Calculated properties

Formula, Space group, Case, Theory, Remark, Result, measured
hexagonal Y3Mg3Pt2Ga, P-62m, -, r2SCAN, -, mean Bader charge (Y) 1.63 e; mean Bader charge (Mg) 1.40 e; mean Bader charge (Pt) -3.01 e; mean Bader charge (Ga) -3.08 e, -
ThNi2Si2, I4/mmm, "(001) surface, no spin", r2SCAN, -, surface energy 1.91 J/m2, -
trigonal Sn2PtSe6, P-31m, -0.75% biaxial strain in the (0001) plane, DD-RSH-CAM, -, calculated band gap 1.60 eV, -
Ba2(BO3)Br, P-3m1, "O vacancy, in the growth that favours it most", r²SCAN with HSE06 band edges, further charges may be stable, formation energy with Fermi level at valence band top (charge +2) -4.53 eV; formation energy with Fermi level at valence band top (charge +1) -1.91 eV; formation energy with Fermi level at valence band top (charge 0) 1.37 eV, -
Sc3Ni2Ag, P4/mmm, -, r2SCAN, -, absorption of a small sphere in water (400 to 700 nm) 22 μm²/μm³; absorption of a small sphere in water (700 to 1350 nm) 8.9 μm²/μm³, -
rhombohedral Y9Al5S21, R3, -, r2SCAN, -, bulk modulus 66 GPa, -
chalcopyrite ZGP, I-42d, -, HSEsol, -, calculated least direct gap 1.91 eV; calculated band gap with spin-orbit coupling 1.79 eV; density 4.24 g/cm³; energy above competing phases -37 meV/atom, "smallest direct gap = 2.37 eV (chalcopyrite, 298 K), band gap = 2.0 eV (single crystal, absorption edge and electroreflectance), density = 4.17 g/cm³ (chalcopyrite)"
P63/mmc Mo2GaC(0001) on Pbcn BiVO4(001), -, -, r²SCAN+rVV10, -, shortest distance across 2.03 Å; interface dipole -0.217 eV, -